Simulation summary

PBEsol, at 300 K with vibrations run on tetragonal zinc nickel oxide (ZnNi4O5) [I4/m, no. 87] finished: V(300 K) from PBEsol including phonons = 9.06 Å3/atom
PBEsol, at 300 K with vibrations run on TbTl3 [Pm-3m] finished: V(300 K) from PBEsol including phonons = 25.98 Å3/atom; vs measured: volume = 25.61 Å³/atom (diffraction)